Calculated properties

CrMn4Co3 (#123) | r²SCAN | Bader volume averaged over Cr sites 12.4 Å^3 | Bader volume averaged over Mn sites 11.4 Å^3 | Bader volume averaged over Co sites 12.8 Å^3
Y6MoO12 (R-3), Mn on Mo's site | r2SCAN with HSE06 band edges | number of unpaired electrons in the +1 charge state 2 | number of unpaired electrons in the -2 charge state 3
Rb3Sc(AsO4)2 (#164) | r²SCAN | E above hull 0.0 meV/atom | cohesive energy Ec 4.65 eV per atom | calculated density 4.21 g/cm3
Mn2FeTi3(PO4)6 (R3) | r2SCAN+U | separation of the two highest valence bands in the VBM spin channel 2.46 eV | energy separation between the spin-up and spin-down valence-band maxima 1.70 eV
LaPt4In6 (#121) | r²SCAN | imaginary part of the interband dielectric function at 3 eV 17 | imaginary part of the interband dielectric function at 5 eV 6.7
Zr2VZnN (#123) | r²SCAN | small-sphere absorption in water over the 400–700 nm range 12 μm²/μm³ | small-sphere absorption in water over the 700–1350 nm range 3.8 μm²/μm³
Ca3LaP2N (#71) | r²SCAN (remark: has imaginary modes; without LO-TO splitting) | highest phonon wavenumber at q = 0 (without LO–TO splitting) 390 cm⁻¹
YZr2Ag (P4mm) | r²SCAN | partial DOS of Y 4d states at EF per eV and Y atom 0.97 | partial DOS of Zr 4d states at EF per eV and Zr atom 0.67 | partial DOS of Ag 4d states at EF per eV and Ag atom 0.035
calcium (111) on a β-YF3-type yttrium fluoride (010) substrate | r2SCAN+rVV10 (remark: this method failed its lab check) | ideal work of separation 0.61 J/m2 | work of adhesion (limited to the metal's work of cohesion) 0.61 J/m2 | wetting angle θ 85 degrees
ZrMo2SnSe8 (#10) | rev-vdW-DF2 | density of states within about 0.4 eV of the Fermi energy 0.477 states/eV per atom
Al–O glass (40 at.% Al and 60 at.% O), interstitial B | HSE06 (remark: this method failed its lab check; a learned potential made the glass) | SD of the (+3/+2) level above EV over sites 0.34 eV | SD of the (+2/+1) level above EV over sites 0.57 eV | SD of the (+3/+1) level above EV over sites 0.39 eV
LiZnSiPN4 (#82) | r²SCAN | net magnetization 0.00 μB per atom
NbVRh2 (P4/mmm) | r²SCAN | V–Rh nearest-neighbor distance 2.59 Å | nearest-neighbour spacing d(Nb–Nb) 2.82 Å
Mg3(PO4)2 (#2) | a hybrid's calculation of manganese's light (HSE06 ΔSCF on r2SCAN+U's structure, scaled to measurement) | Mn²⁺ photoluminescence (PL) energy 1.8 eV
LaCu2P2 (#139) | PET-MAD-S 1.6 (machine-learned potential) (remark: without LO-TO splitting) | highest phonon wavenumber at q = 0 (without LO–TO splitting) 281 cm⁻¹
TiTaW2Mo4 (R-3m) | PET-OMat-S (machine-learned potential) | compression modulus 237 GPa
TiRh2In (Fm-3m) | HSE06 | calculated bandgap 0.00 eV
ordered LaIn0.5Ga0.5CO (#156) | r²SCAN | θD from elastic constants 399.6 K
Pnma CaMnO3(010) on Pm-3m Sr3BiN(100), fit 3 | r2SCAN+rVV10 | ideal work of separation 2.24 J/m2 | minimum atom–atom distance between film and substrate 1.68 Å
LiHgTaS4 (#82) | r2SCAN+rVV10 | calculated density 5.17 g/cm3 | decomposition energy (negative if stable) 104 meV/atom | cohesive energy Ec 4.14 eV per atom
NiRh3Pt12 (#123) | r²SCAN | net magnetization 0.48 μB per atom
Rh2Pt5Cu2 (#12) | r²SCAN | resistivity × MFP, worst axis 15.2 ×10⁻¹⁶ Ω m²
Ca3Rh3Zn (#63) | r²SCAN | real part of the dielectric constant at a wavelength of 633 nm -1.6 | ε″(633 nm) 18
RbScCr2O8 (C2/m) | r²SCAN | E above hull 0.0 meV/atom | cohesive energy Ec 5.25 eV per atom | calculated density 2.94 g/cm3
Ba2MgGe2O7 (#113), electrons in the conduction band | r2SCAN+SOC | absolute Seebeck coefficient S(T = 300 K) at doping level N = 1e+18 cm⁻³ -382 μV K⁻¹ | absolute Seebeck coefficient S(T = 300 K) at doping level N = 1e+19 cm⁻³ -193 μV K⁻¹ | absolute Seebeck coefficient S(T = 300 K) at doping level N = 1e+20 cm⁻³ -58 μV K⁻¹
C2H3CuN4 (P21/c), electrons | r2SCAN+SOC | maximum power factor per unit relaxation time (PF/τ) at 300 K 10 ×10¹⁰ W/(m K² s) | maximum power factor per unit relaxation time (PF/τ) at 600 K 18 ×10¹⁰ W/(m K² s) | maximum power factor per unit relaxation time (PF/τ) at 900 K 24 ×10¹⁰ W/(m K² s)
Zn13Al2 (#166) | r²SCAN | C11 113 GPa | C12 61.0 GPa | C13 44.3 GPa | C33 140 GPa | C44 24.3 GPa | C14 11.1 GPa
BiCu2O2(PO4) (#62) | r2SCAN+U | elastic shear modulus 48 GPa | Young's modulus of elasticity 127 GPa
As–Te–Se glass (30 at.% As, 20 at.% Te and 50 at.% Se) | r2SCAN+rVV10 (remark: a learned potential made the glass) | mass density (ρ) 4.72 g/cm3
Rh6AuIn5 (#65) | r²SCAN | C44 93.7 GPa | C55 94.2 GPa | C66 40.7 GPa
pyrochlore La2Ir2O7 | r²SCAN | Fermi-level DOS including spin-orbit effects 0.41 per eV per atom | cohesive energy with SOC 5.90 eV per atom
Ta3V3Rh2 (#25) | r²SCAN | average QTAIM charge of Ta 0.58 e | average QTAIM charge of V 0.70 e | average QTAIM charge of Rh -1.92 e